Ta3ReS8 in P-6m2, +3% equibiaxial strain in (0001) by rev-vdW-DF2 => mean atomic volume 20 Å^3/atom
Au by revTPSS => mean atomic volume 17 Å^3/atom; vs measured: volume = 16.96 Å³/atom (diffraction)